Calculated properties

Task: estimate the r²SCAN+rVV10 result for PbSbF<sub>7</sub> (P-1, triclinic) (remark: without LO-TO splitting).
Answer: highest Γ-point phonon frequency 652 cm-1

Task: estimate the rVV10 result for WNiO<sub>4</sub> (P2/c, monoclinic) (remark: without LO-TO splitting).
Answer: highest Γ-point phonon frequency 814 cm-1
As measured, it has a highest zone-centre phonon of 887 cm⁻¹ (powder, Raman scattering).

Task: estimate the r²SCAN result for AgNb(PO4)2 (C2/m) (remark: without LO-TO splitting).
Answer: highest Γ-point phonon frequency 1256 cm-1

Q: What does r²SCAN+rVV10 give for Sr$_{2}$ZnBiN (P2$_{1}$/m) (remark: without LO-TO splitting)?
A: The highest Γ-point phonon frequency is 617 cm-1.

Task: estimate the WC result for InNa<sub>3</sub>Cl<sub>6</sub> (R-3, rhombohedral) (remark: without LO-TO splitting).
Answer: highest Γ-point phonon frequency 267 cm-1

Task: estimate the HSE result for Pb<sub>5</sub>S<sub>2</sub>Se<sub>2</sub>Te (R3m, rhombohedral) (ε = +2% along [0001], all other strain components zero) (remark: without LO-TO splitting).
Answer: highest Γ-point phonon frequency 220 cm-1

Q: What does r²SCAN give for cubic PbTiO3 (Pm-3m) (remark: without LO-TO splitting)?
A: The highest Γ-point phonon frequency is 485 cm-1.
In the lab, PbTiO3 (tetragonal perovskite, P4mm) shows a highest zone-centre phonon of 626.8 cm⁻¹ (ceramic, 300 K, unpolarised Raman).

Task: estimate the GGA-PBEsol result for RuNbGe (P-6m2, hexagonal) (remark: without LO-TO splitting).
Answer: highest Γ-point phonon frequency 274 cm-1

Q: What does r²SCAN+rVV10 give for PbSnS3 (Pnma) (remark: without LO-TO splitting)?
A: The highest Γ-point phonon frequency is 324 cm-1.

Task: estimate the HSE result for AlIrMnNb (F-43m, cubic) (remark: without LO-TO splitting).
Answer: highest Γ-point phonon frequency 322 cm-1

Q: What does PET-OMat-S (machine-learned potential) give for Na2LiVH6 (Fm-3m) (remark: without LO-TO splitting)?
A: The highest Γ-point phonon frequency is 1626 cm-1.

Task: estimate the GGA-PBEsol result for orthorhombic CuSrO<sub>2</sub> (remark: without LO-TO splitting).
Answer: highest Γ-point phonon frequency 577 cm-1
Experimentally, CuSrO2 (Cmcm) has a highest zone-centre phonon of 580 cm⁻¹ (single crystal, polarized far-infrared reflectivity fit).

Task: estimate the PET-OMat-S (machine-learned potential) result for SrB<sub>6</sub> (Pm-3m, cubic) (under uniaxial strain of -1.5% in the [110] direction) (remark: without LO-TO splitting).
Answer: highest Γ-point phonon frequency 1200 cm-1

Q: What does r²SCAN+U+rVV10 give for FeOCl (Pmmn) (remark: without LO-TO splitting)?
A: The highest Γ-point phonon frequency is 660 cm-1.

Q: What does PET-OMat-S (machine-learned potential) give for Ag2HgBr2I2 (P1) (remark: without LO-TO splitting)?
A: The highest Γ-point phonon frequency is 132 cm-1.

Q: What does PBEsol+D3 give for CsIF (I4/mmm) (remark: without LO-TO splitting)?
A: The highest Γ-point phonon frequency is 261 cm-1.

Task: estimate the HSEsol+SOC result for Na<sub>3</sub>ClBr<sub>2</sub> (P-3m1, trigonal) (remark: without LO-TO splitting).
Answer: highest Γ-point phonon frequency 217 cm-1

Task: estimate the MACE-MPA-0 (machine-learned potential) result for Cu<sub>5</sub>Au<sub>3</sub> (Cmmm, orthorhombic) (ε<sub>biax</sub> = +1.2% in the (001) plane) (remark: without LO-TO splitting).
Answer: highest Γ-point phonon frequency 190 cm-1

Task: estimate the GGA-PBEsol result for Li<sub>2</sub>Pt<sub>3</sub>Ti (Cmmm, orthorhombic) (remark: without LO-TO splitting).
Answer: highest Γ-point phonon frequency 470 cm-1

Task: estimate the HSE12s result for AlNi<sub>2</sub>Mg (P4/mmm, tetragonal) (under uniaxial strain of +1.5% in the [110] direction) (remark: without LO-TO splitting).
Answer: highest Γ-point phonon frequency 321 cm-1

Task: estimate the r²SCAN result for tetragonal ZrO<sub>2</sub> (remark: without LO-TO splitting).
Answer: highest Γ-point phonon frequency 647 cm-1
In experiments on it, the highest zone-centre phonon is 648 cm⁻¹ (tetragonal, powder, Raman spectroscopy).

Q: What does PET-OMat-S (machine-learned potential) give for Cu<sub>4</sub>PdTa (F-43m, cubic) (remark: without LO-TO splitting)?
A: The highest Γ-point phonon frequency is 373 cm-1.

Q: What does HSE give for GeNb<sub>3</sub>C<sub>3</sub>Sn (R3m, rhombohedral) (remark: without LO-TO splitting)?
A: The highest Γ-point phonon frequency is 636 cm-1.

Q: What does PET-OMAD-S+D3(BJ) (machine-learned potential) give for Zn<sub>2</sub>HgSe<sub>3</sub> (Imm2, orthorhombic) (remark: without LO-TO splitting)?
A: The highest Γ-point phonon frequency is 236 cm-1.